Benchmark for U2IrC2 (I4/mmm)

Lattice constant a
- calculated, DFT (PBEsol): 3.438 Å
- experiment: 3.48 Å (diffraction)
- experiment: 3.478 Å (filled MoSi2 type)

Lattice constant c
- calculated, DFT (PBEsol): 12.29 Å
- experiment: 12.482 Å (diffraction)

Volume
- calculated, MACE-MPA-0 (machine-learned potential): 15.09 Å³/atom
- calculated, DFT (PBE): 15.11 Å³/atom
- calculated, DFT-LDA: 14.28 Å³/atom
- calculated, r2SCAN meta-GGA: 15.28 Å³/atom
- calculated, DFT (PBEsol): 14.53 Å³/atom
- experiment: 15.12 Å³/atom (diffraction)